Calculated properties

[r2SCAN+rVV10] Tl2HgSiSe4 in I-42m: frequency-pressure slope of the highest phonon mode = 2.1 cm-1/GPa, Grüneisen parameter of the highest-frequency mode = 0.17, minimum Grüneisen coefficient of vibrational modes with wavenumbers of at least 50 cm-1 = 0.17, B = 32 GPa
[r²SCAN] ReBe22 in Fd-3m, cubic: frequency-pressure slope of the highest phonon mode = 7.3 cm-1/GPa, Grüneisen parameter of the highest-frequency mode = 1.11, minimum Grüneisen coefficient of vibrational modes with wavenumbers of at least 50 cm-1 = 0.05, B = 140 GPa; vs experimental value: bulk modulus = 155 GPa (cubic ZrZn22 type, powder, 300 K, high-pressure synchrotron x-ray diffraction)
[r²SCAN] La4Sn2O in I4/mmm, tetragonal: frequency-pressure slope of the highest phonon mode = 11.4 cm-1/GPa, Grüneisen parameter of the highest-frequency mode = 1.97, minimum Grüneisen coefficient of vibrational modes with wavenumbers of at least 50 cm-1 = -1.3, B = 61 GPa
[r²SCAN] Ca3Sc2Ge3O12 in Ia-3d: frequency-pressure slope of the highest phonon mode = 4.8 cm-1/GPa, Grüneisen parameter of the highest-frequency mode = 0.76, minimum Grüneisen coefficient of vibrational modes with wavenumbers of at least 50 cm-1 = 0.45, B = 131 GPa
[r²SCAN] LaRh3B2 in P6/mmm, hexagonal: frequency-pressure slope of the highest phonon mode = 6.0 cm-1/GPa, Grüneisen parameter of the highest-frequency mode = 2.29, minimum Grüneisen coefficient of vibrational modes with wavenumbers of at least 50 cm-1 = 1.0, B = 209 GPa
[r2SCAN+rVV10] Hf3Te2 in I4/mmm, tetragonal: frequency-pressure slope of the highest phonon mode = 1.7 cm-1/GPa, Grüneisen parameter of the highest-frequency mode = 0.42, minimum Grüneisen coefficient of vibrational modes with wavenumbers of at least 50 cm-1 = -0.1, B = 43 GPa
[r2SCAN+rVV10] ordered Sn0.75Ge0.25Te in R3m, rhombohedral: frequency-pressure slope of the highest phonon mode = -6.1 cm-1/GPa, Grüneisen parameter of the highest-frequency mode = -1.60, minimum Grüneisen coefficient of vibrational modes with wavenumbers of at least 50 cm-1 = -1.6, B = 36 GPa
[r²SCAN] alpha-tantalum hemicarbide in P-3m1, trigonal: frequency-pressure slope of the highest phonon mode = 3.0 cm-1/GPa, Grüneisen parameter of the highest-frequency mode = 1.25, minimum Grüneisen coefficient of vibrational modes with wavenumbers of at least 50 cm-1 = 1.25, B = 273 GPa